AM05 gives AgLiIn<sub>2</sub>Te<sub>4</sub> (silver lithium indium telluride) [No. 1] (remark: doubtful: it includes the strain energy of another functional's geometry) an E<sub>f</sub> of -0.39 eV per atom.
r2SCAN+rVV10 predicts that ordered Ba<sub>3</sub>SiI<sub>1.5</sub>Cl<sub>0.5</sub> [No. 12] has a ħω_p of 0.37 eV, a square root of the mean-square Fermi velocity of 1.53 ×10⁵ m/s, a ρ·λ of 611 ×10⁻¹⁶ Ω m², a minimum plasma energy ħω_p of 0.08 eV, a largest intraband plasma frequency of 0.53 eV and a resistivity scaling figure of merit ρλ for the best axis of 296 ×10⁻¹⁶ Ω m².
HSE predicts that CaCdC<sub>2</sub>N<sub>4</sub> [No. 166] has an E<sub>f</sub> of -0.40 eV per atom.
r2SCAN+rVV10 predicts that Na4La3CeSe8 [R-3m] has an effective mass of conduction electrons within the a–b plane of 4.9 m0 and an electron mass parallel to the c-axis of 4.7 m0.
r2SCAN+rVV10 with HSE06 band edges predicts that a native F interstitial in PtOF<sub>2</sub> [No. 29] has a zero-phonon line (ZPL) for hole capture at q = -1 of 2.07 eV, a Franck-Condon shift d<sub>FC</sub> for capture of a hole by a center of charge -1 of 0.66 eV, a peak emission energy E<sub>em</sub> for hole capture at charge -1 (if radiative) of 1.41 eV and an emission linewidth at 300 K for hole capture by the -1 charge state of 0.44 eV.
r²SCAN predicts that Sr<sub>2</sub>AcNpN<sub>4</sub> (strontium actinium neptunium nitride) [No. 10] has a m<sub>e</sub>* (3° from a*) of 0.41 m0, a conduction-band effective mass at 3° from the c axis of 0.84 m0 and an electron effective mass m<sub>e</sub>* along the b direction of 1.2 m0.
r2SCAN+U+rVV10 gives Mn<sub>2</sub>FeI<sub>6</sub> (manganese iron iodide) [No. 12] a distance to the convex hull of 1 meV per atom, a density ρ of 5.12 g/cm³ and a formation energy E<sub>f</sub> calculated with spin–orbit coupling (SOC) of -0.690 eV per atom.
In experiments on Ta2O5 (Amm2) at ambient pressure, the band gap is 4.0 eV (powder, diffuse reflectance). HSE predicts that Ta2O5 [Cmmm] (at 1.5 GPa) has a computed smallest direct gap of 4.163 eV.
r²SCAN gives CaPt<sub>2</sub>AuO<sub>6</sub> (calcium platinum gold oxide) [No. 65] a hyperbolic bandwidth of 0.16 eV and an average imaginary part of the interband relative permittivity (800–2500 nm) of 1.7.
GGA-PBEsol predicts that MgZn3S4 [P-4m2] has a cell volume per atom of 20.0 Å3/atom.
r²SCAN gives Mg<sub>2</sub>Co<sub>5</sub>GaB<sub>2</sub> (magnesium cobalt gallium boride) [No. 127] a hyperbolic bandwidth of 0.00 eV and an average imaginary part of the interband relative permittivity (800–2500 nm) of 27.
PET-OMAD-S+D3(BJ) (machine-learned potential) predicts that BeCd<sub>4</sub>S<sub>5</sub> (beryllium cadmium sulfide) [No. 82] has an E<sub>f</sub> of -0.75 eV per atom.